Computed values

Crystal, Space group, Case, Theory, Calculated electronic band gap [eV], experiment
rhombohedral CaSiH, #166, -, r²SCAN+rVV10, 0.00, -
tetragonal HgNa2I4, #111, on the lattice of Ag2HgI4, r²SCANh, 2.75, -
BaSr2Cl6, Immm, -, DD-r²SCANH with spin-orbit coupling, 8.47, -
CuCdGaO3, P3m1, at 8 GPa, r²SCAN+D4, 0.00, -
B1 KF, -, at 10 GPa, DFT-PBEsol, 7.23, KF (Fm-3m) at ambient pressure: band gap = 11.0 eV
LiIO2F2, P21, -, DFT-HSE06, 5.98, -
OsSi4P4, P1, -, DFT-HSE06, 2.10, -
trigonal MgYLiSb2, #156, -, DFT-r2SCAN, 0.68, -
UON, R-3m, -, DFT-HSE06, 1.27, -
orthorhombic AcSbTe, #62, -, DFT-PBE, 0.41, -
vacancy-ordered double perovskite Cs2HfBr6, Fm-3m, -, DFT-r2SCAN, 3.68, -
CsLiTiS3, Cmcm, -, DFT-HSE06, 2.07, -
fluorite CdF2, -, -, HSE06@PBE, 5.10, band gap = 8.0 eV (approximate value)
NbO2(ClO2), C2, -, r²SCAN+rVV10, 2.07, -
In2AlSb3, P3m1, -, PBE0, 1.41, -
Rb3SbSe2F4, C2, -, DFT-HSE06, 2.65, -
monoclinic CoScB2O6, #14, -, DFT-HSE06, 3.40, -
B2 LaMg, -, "+2% uniaxial strain along [001], other dimensions held", DFT-PBEsol, 0.00, "unstrained LaMg (Pm-3m): band gap = 0 eV (a metal, no gap)"
cubic BiK6H2Br, #225, -, r²SCAN+rVV10, 1.58, -
orthorhombic ordered Si0.5Ge0.25Sn0.25, #25, +2.25% biaxial strain in the (001) plane, DFT-PBEsol, 0.00, -
hexagonal SnTh2Po, #187, -, DFT-r2SCAN, 0.00, -
Li2CaP2, I4/mmm, -, DFT-r2SCAN, 0.00, -
cubic Ti3Sr4GeO12, #229, -, DFT-HSE06, 3.74, -
cubic RuMg2H6, #225, -, DFT-HSE06, 4.53, -
orthorhombic Cs2SeO4, #62, -, GW (G0W0@r²SCAN), 7.62, -
CaMnF5, C2/c, -, r²SCAN+U+rVV10, 2.03, -
hexagonal Pt3U, -, -, DFT-PBE, 0.00, "band gap = 0 eV (a metal, no gap)"
trigonal AlGaInP3, #156, -, DFT-PBE, 1.16, -
cubic LaAlO3, Pm-3m, -2% biaxial strain in the (001) plane, revPBE, 3.14, "unstrained LaAlO3 (R-3c): band gap = 5.6 eV (single crystal, optical measurement)"
rhombohedral NaHF2, #166, -, HSE06+D3(BJ), 9.29, -
monoclinic AlInCdTe4, #7, -, DFT-HSE06, 2.15, -
tetragonal AlZn2CuTe4, #82, -, DFT-HSE06, 2.04, -